Calculated properties

L12 InNi3, +1% uniaxial strain along [110] | PBEsol+DMFT | electronic heat capacity coefficient γ: 26.784 mJ/(mol K²) [measured: InNi3 (P63/mmc): Sommerfeld coefficient 51.6 mJ/(mol K²) (with the phonons' share taken from Ni₃Sn, at a low temperature, from the heat capacity, on a sintered polycrystal)]
VAg3Se3S (R3m) | r2SCAN+rVV10 | vibrational entropy (50 K): 66.4 J/(mol K) | vibrational entropy (100 K): 137.6 J/(mol K) | vibrational entropy (200 K): 244.8 J/(mol K) | vibrational entropy (298 K): 316.8 J/(mol K) | vibrational entropy (600 K): 451.2 J/(mol K) | vibrational entropy (1000 K): 552.0 J/(mol K)
Y2AsO (Pmmn) | DFT-r2SCAN | energy above hull: 44 meV/atom | cohesive energy: 5.96 eV/atom | states at Fermi level: 0.33 per eV per atom | unenhanced Sommerfeld coefficient: 3.16 mJ/(mol K²) | density: 5.32 g/cm³
InTb3N (Pm-3m) | DFT-r2SCAN | vibrational entropy (50 K): 25.5 J/(mol K) | vibrational entropy (100 K): 73.0 J/(mol K) | vibrational entropy (200 K): 140.0 J/(mol K) | vibrational entropy (298 K): 185.0 J/(mol K) | vibrational entropy (600 K): 268.5 J/(mol K) | vibrational entropy (1000 K): 331.5 J/(mol K)